Q: What does r2SCAN+rVV10 give for Ag2TiWO6 (#146) (on the lattice of Ag2HfWO6)?
A: The calculated direct band gap is 2.462 eV.

Task: estimate the vdW-DF-cx result for SrAg2S2 (#141).
Answer: calculated direct band gap 2.145 eV

Task: estimate the PBEsol result for TlNa4Cl5 (Immm).
Answer: calculated direct band gap 3.054 eV

Task: estimate the sX-LDA result for a sheet of Ge2Si10H3 (with Br for the outermost H).
Answer: calculated direct band gap 1.251 eV

Q: What does HISS+SOC give for the (010) face of silver(II) fluoride (AgF2) (#60) (5.3 Å film)?
A: The calculated direct band gap is 0.570 eV.
Experiment gives bulk AgF2 (alpha-AgF2, Pbca) a band gap of 2.2 eV (ceramic, spectroscopic ellipsometry).

Task: estimate the HSE06 result for InWN3 (R3c).
Answer: calculated direct band gap 2.987 eV

Q: What does HSE06 give for CaBe2PAs (I4mm)?
A: The calculated direct band gap is 1.391 eV.

Task: estimate the r2SCAN+D3(BJ) result for C10H2F4O2S (#2).
Answer: calculated direct band gap 3.401 eV

Q: What does PBEsol give for Ga4AlN5 (I-4m2) (on the lattice of In4AlN5)?
A: The calculated direct band gap is 0.507 eV.
Measurements on Al0.2Ga0.8N (alloy, P63mc) find an optical gap of 3.88 eV (film, n-type, on sapphire, from transmission cut-off near 320 nm, nominal composition, optical transmission).

Task: estimate the r2SCAN+D4 result for H3BOF4 (#2) (at 6 GPa).
Answer: calculated direct band gap 9.499 eV

Task: estimate the HSE06 result for YbMn2Sb2 (#164) (remark: doubtful).
Answer: calculated direct band gap 1.812 eV

Q: What does HSE06 give for Ca2ScAgS4 (#10) (+1.2% uniaxial strain along [100])?
A: The calculated direct band gap is 2.106 eV, the hole effective mass (harmonic mean over directions) is 0.574 m_e, the strain energy per atom is 0.860 meV per atom and the uniaxial stress (tension positive) is 1.173 GPa.

Q: What does HSE06+D3(BJ) give for C2H7ClN4O5 (P21/c)?
A: The calculated direct band gap is 6.769 eV.

Task: estimate the HSE06 result for zinc telluride (ZnTe) (#160).
Answer: calculated direct band gap 2.389 eV
Experimentally, ZnTe (sphalerite, F-43m) has a band gap of 2.2 eV.

Q: What does HSE06 give for ordered Mg0.125Cd0.25Zn0.625Se (#156)?
A: The calculated direct band gap is 2.004 eV.

Q: What does HISS give for anti-ReO3 copper nitride?
A: The calculated direct band gap is 2.029 eV.
When Cu3N (Pm-3m) is measured, the smallest direct gap is 2.22 eV (film, deposited at N2 flow ratio 0.7, 5.0 Pa, Tauc plot).

Q: What does HSE06 give for Hf3Ge3N8 (#166)?
A: The calculated direct band gap is 2.747 eV.

Q: What does HSE06 give for HfNb2O7 (Pa-3)?
A: The calculated direct band gap is 5.286 eV.

Task: estimate the B1WC result for ThTeF2 (Pmmn).
Answer: calculated direct band gap 2.252 eV and median of the energy distribution of optical transitions 5.775 eV

Q: What does LDA (VWN) give for ordered Ga0.75Al0.25Se0.75S0.25 (#156) (at 3 GPa)?
A: The calculated direct band gap is 1.105 eV.

Task: estimate the DD-PBE0 result for BaCdOSe (#186).
Answer: calculated direct band gap 2.930 eV

Q: What does PBE0-1/3 give for ordered Ir2Te1.25S1.75 (#1) (+2.4% biaxial strain in the (001) plane)?
A: The calculated direct band gap is 1.632 eV and the median of the energy distribution of optical transitions is 4.285 eV.

Task: estimate the HSE06 result for Hg2Zn5S7 (I-4m2) (-3% biaxial strain in the (001) plane).
Answer: calculated direct band gap 1.669 eV, hole effective mass (harmonic mean over directions) 0.476 m_e, strain energy per atom 9.789 meV per atom and mean in-plane normal stress in the tension-positive convention -2.495 GPa

Task: estimate the r2SCAN+D4 result for Cu2GaAlS4 (I-4).
Answer: calculated direct band gap 1.718 eV